Strontium
First ionisation energy: 5.69 eV

No
First ionisation energy: 6.63 eV